Calculated properties

[r²SCAN] Sn₃Ni₁₂Fe (P4/mmm): distance between the nearest iron and nickel atoms = 2.46 angstrom, distance between nearest nickel atoms = 2.46 angstrom, distance between the nearest nickel and tin atoms = 2.59 angstrom
[r2SCAN+D3(BJ)] Ga₃Se₂S (P3m1): formation energy per atom = -0.72 eV per atom
[SOGGA] AlPt₆Sc (P4/mmm): density of states within about 0.4 eV of the Fermi energy = 0.542 states/eV per atom
[r²SCAN] Ga₃Ni₂Sc₃ (P6̄2m): ħω_p (intraband, unscreened) = 4.21 eV, minimum unscreened plasma energy over polarizations = 3.06 eV, lowest plasmon excitation energy = 14.38 eV, localized surface plasmon resonance quality factor −ε1/ε2 at 633 nm = 0.29, total solar absorptance of an opaque surface = 38 %, daylight transmission at 10 nm thickness = 27 %
[r²SCAN] Bi2MgSnO6 (R3), at 300 K: median mean free path (MFP) of heat-conducting phonons = 57 nm, median velocity of the phonons responsible for heat conduction = 2.5 km s⁻¹, thermal-conductivity-weighted median phonon lifetime = 21 ps
[r²SCAN] In₃CuPt₁₂ (P4/mmm): ħω_p (intraband, unscreened) = 4.15 eV, minimum unscreened plasma energy over polarizations = 3.47 eV, lowest plasmon excitation energy = 23.00 eV, localized surface plasmon resonance quality factor −ε1/ε2 at 633 nm = 0.26, total solar absorptance of an opaque surface = 34 %, daylight transmission at 10 nm thickness = 17 %
[TPSSh] Li2ZnGeS4 (Fmm2) (remark: doubtful: it includes the strain energy of another functional's geometry): total energy with respect to the I4̄-ordered phase = 22.78 meV/atom
[PBEsol+DMFT] MnAu4Mg3 (I4/mmm): largest long-lived d-shell local moment in the paramagnetic state = 3.689 μ_B, maximum short-time (τ = 0) d-shell moment = 3.783 μ_B
[r2SCAN+rVV10] Ac₂TlNaTe₄ (P2/m): u_rms(Ac) along a at 298 K = 0.103 angstrom, rms displacement of Ac along the b axis at 298 K = 0.098 angstrom, 298 K rms displacement ⟨u_c²⟩^(1/2) of actinium atoms = 0.130 angstrom, u_rms(Te) along a at 298 K = 0.119 angstrom, rms displacement of Te along the b axis at 298 K = 0.113 angstrom, 298 K rms displacement ⟨u_c²⟩^(1/2) of tellurium atoms = 0.121 angstrom
[r²SCAN] zircon-type CeSiO₄: O NQCC (absolute value) = 2.54 MHz, O NQR frequency ν_NQR (highest line) = 0.725 MHz
[r2SCAN+U] Ta₂MnSr₃O₉ (P3̄m1) (remark: has imaginary modes; without LO-TO splitting): top zone-centre optical mode = 872 cm-1
[MACE-MPA-0 (machine-learned potential)] In3Al3Sb2As4 (P3m1): B0 = 54 GPa
[r²SCAN] Sr₂Sb₂O₂Se₃ (C2/m): Vzz(Sr) = 3.67 ×10²¹ V/m², asymmetry parameter η of the Sr EFG tensor = 0.93, Sr NQCC (absolute value) = 27.0 MHz, Sr NQR frequency ν_NQR (highest line) = 4.18 MHz, Vzz(Sb) = -22.3 ×10²¹ V/m², asymmetry parameter η of the Sb EFG tensor = 0.07
[r2SCAN+U] Sn₃Mn₂O₈(110) surface (C2/m), O-terminated, with O and Mn beneath, from the bulk band edges: surface EA = 4.97 eV
[r²SCAN] GaNi₃Nb₂ (Fmmm): formation energy per atom = -0.30 eV per atom
[r2SCAN+rVV10] C10H11N3O5 (P-1): distance between nearest carbon atoms = 1.38 angstrom
[r²SCAN] IrHf₆Te₂ (P6̄2m): average Bader volume of Hf = 17.3 Å³, average Bader volume of Ir = 26.8 Å³, average Bader volume of Te = 29.1 Å³
[HSE] InAgTe₂ (I4̄2d): volume = 34.2 Å³ per atom [experiment: volume = 33.02 Å³/atom (diffraction)]
[r2SCAN+rVV10] NpU₃Cs₄S₁₂ (Im3̄m): E_hull = 0.0 meV/atom, atomization energy per atom = 4.79 eV per atom, density ρ = 5.44 g/cm³, ΔEf with SOC = -1.658 eV per atom
[r²SCAN] Y₂SiO₇C(001) surface (P1̄), terminated by 2 O, with O beneath: position of filled surface states above the valence band edge = 0.21 eV, offset of the empty surface band minimum below the bulk CBM = 0.17 eV, mean in-plane tensile surface stress = 1.1 N/m
[rVV10] ZrNb2Te6 (P-31m): density of states within about 0.2 eV of the Fermi energy = 0.685 states/eV per atom, shear modulus (VRH average) = 21.73 GPa, VRH Young's modulus = 53.99 GPa, stiffness matrix element C11 = 85.31 GPa, stiffness matrix element C12 = 22.39 GPa, stiffness matrix element C13 = 17.51 GPa
[PBEsol on HSE06 bands + spin-orbit coupling] Sc2S2Te (Immm), +3% biaxial strain in the (100) plane: direction-averaged μe at 300 K = 42.47 cm²/(V s), average electron mobility in the strained plane at 300 K = 46.16 cm²/(V s), μe at 300 K (⊥ strained plane) = 35.10 cm²/(V s), μh (300 K, directional average) = 115.7 cm²/(V s), μp (∥ strained plane, avg., 300 K) = 59.59 cm²/(V s), component of the hole mobility tensor normal to the strained plane at 300 K = 227.9 cm²/(V s)
[r²SCAN] AgPd₃Hf₂ (P4mm): volume = 17.2 Å³ per atom
[r²SCAN] Sn₄Pd₁₅Zr (P4/mmm): formation energy per atom = -0.57 eV per atom